Calculated properties

scheelite-type calcium molybdate, uniaxial strain ∥ [001]: -1%
functional: PBEsol
calculated E_g^dir: 3.371 eV
observed: unstrained CaMoO4 (tetragonal scheelite, I41/a): band gap = 4.5 eV (single crystal, optical absorption)

TaNb2VO10 [#8]
functional: B3LYP
calculated E_g^dir: 2.866 eV

RbCsZnO2 [#107]
functional: r2SCAN
calculated E_g^dir: 2.475 eV

Ruddlesden-Popper Ba2ZrO4 [I4/mmm], -1% uniaxial strain along [100]
functional: DD-RSH-CAM
calculated E_g^dir: 6.080 eV

strontium hafnate [#63], under biaxial strain of -2% in the (001) plane
functional: TPSSh
calculated E_g^dir: 4.832 eV
observed: SrHfO3 (Pnma): band gap = 6.1 eV (film, spectroscopic ellipsometry)

Be3Cd2Zn2Te7 [#160]
functional: HLE16
calculated E_g^dir: 2.011 eV

Ge2BiNbO6 [#146]
functional: r2SCAN
calculated E_g^dir: 2.407 eV

AcSCl [#216], under biaxial strain of -1% in the (111) plane
functional: HSE12
calculated E_g^dir: 5.159 eV
E_strain: 1.445 meV per atom
half-trace of the in-plane stress tensor (compression negative): -0.784 GPa

C2H6Zn [#14], under an applied pressure of 8 GPa
functional: HSE12s
calculated E_g^dir: 5.725 eV
hole effective mass (harmonic mean over directions): 1.320 m0

Mg3Zn3Te5Se [#8]
functional: HSE06
calculated E_g^dir: 2.035 eV

LaKSeTe [R3m], on the lattice of LaTlSeTe
functional: DSH
calculated E_g^dir: 3.470 eV

beta-beryllium oxide, under biaxial strain of +1% in the (100) plane
functional: HSE06
calculated E_g^dir: 9.073 eV
hole effective mass (harmonic mean over directions): 1.150 m0
median optical transition energy E_med: 16.35 eV
E_strain: 1.821 meV per atom
half-trace of the in-plane stress tensor (compression negative): 4.361 GPa
observed: unstrained BeO (wurtzite, P63mc): band gap = 10.6 eV